AsCoLaO6 in #5 by r²SCAN+U → effective density of states for holes at T = 300 K 5.8e+19 cm⁻³, valence-band separation Ev1 − Ev2 within the VBM spin channel 0.30 eV, energy separation between the spin-up and spin-down valence-band maxima 0.16 eV
BaCoS2 in P21/m by r²SCAN → maximum sphere-projected spin moment 2.22 μ_B; vs lab value: BaCoS2 (P4/nmm): ordered moment 3 μB (for Co, roughly, by neutron diffraction, on a powder)
CoO4SrY in #107 by r²SCAN and r²SCAN+U (remark: signs depend on the cell's orientation) → Pockels tensor component r13 (electronic part) 1.62 pm/V, Pockels tensor component r51 (electronic part) 1.80 pm/V, Pockels tensor component r33 (electronic part) 0.68 pm/V
Ho3PrS6 in #11, T = 300 K by r²SCAN → lattice thermal conductivity κL 3.5 W m⁻¹ K⁻¹, isotopically pure lattice thermal conductivity 3.5 W m⁻¹ K⁻¹, lattice thermal conductivity κL for 100 nm grains 2.3 W m⁻¹ K⁻¹, phonon thermal diffusivity Dph 2.2 mm²/s, isochoric heat capacity Cv 1.63 MJ/(m³ K), heat-capacity-weighted anharmonic phonon linewidth as a percentage of frequency 1.8
TiTeSe in P3m1 by r²SCAN+rVV10 → principal EFG component Vzz at the Ti site -2.18 ×10²¹ V/m², ηQ(Ti) 0.00, Ti quadrupolar coupling constant CQ (absolute value) 13.0 MHz, highest Ti NQR frequency 2.79 MHz, principal EFG component Vzz at the Te site -18.2 ×10²¹ V/m², ηQ(Te) 0.00
TaTiW5 in #42 by PBEsol → B0 268 GPa
Sr2MgGa3Ge4 in P-4m2 by r²SCAN → reflectance dip wavelength 650 nm, reflectance R(λ_dip) 48 %
CuO4Y2 in #139 by r²SCAN+U → minimum Cu–O interatomic distance 1.93 Å, minimum Y–O interatomic distance 2.24 Å
Ni3Sn4 in R-3m by PBEsol+SOC → phonon cutoff energy 30 meV
GeO2 glass, Ni-on-Ge substitution by HSE06 (remark: this method missed its lab check; a learned potential made the glass) → standard deviation of the vertical +1 → 0 trap level above the valence band edge, taken over sites 0.94 eV, standard deviation of the vertical 0 → -1 trap level above the valence band edge, taken over sites 0.29 eV, standard deviation of the vertical -1 → 0 trap level above the valence band edge, taken over sites 0.22 eV, standard deviation of the vertical -2 → -1 trap level above the valence band edge, taken over sites 0.39 eV
C6H4N10S2Zn in #15, p-type transport by r²SCAN+SOC (remark: The undoped crystal's own electrons and holes change the coefficient by 10 μV/K or more up to 10¹⁸ per cm³ at 900 K, and the second set's often at heavier doping and lower temperature too. Those values hang on the gap, and on giving electrons and holes the same relaxation time. r2SCAN usually makes a gap too narrow. HSE06 gives these bands a gap of 2.39 eV; The holes are so heavy that they may hop rather than move in bands, which the calculation assumes) → thermopower S with 1e+18 carriers/cm³ at 300 K 726 μV K⁻¹, thermopower S with 1e+19 carriers/cm³ at 300 K 528 μV K⁻¹, thermopower S with 1e+20 carriers/cm³ at 300 K 330 μV K⁻¹, thermopower S with 1e+21 carriers/cm³ at 300 K 138 μV K⁻¹
Y4Sb2PSe in P2/m by r²SCAN+rVV10 → imaginary part of the dielectric constant due to interband transitions at 0.5 eV 1.8, imaginary part of the dielectric constant due to interband transitions at 0.75 eV 0.48, imaginary part of the dielectric constant due to interband transitions at 1 eV 1.7, imaginary part of the dielectric constant due to interband transitions at 1.25 eV 4.6, imaginary part of the dielectric constant due to interband transitions at 1.5 eV 6.1, imaginary part of the dielectric constant due to interband transitions at 2 eV 8.1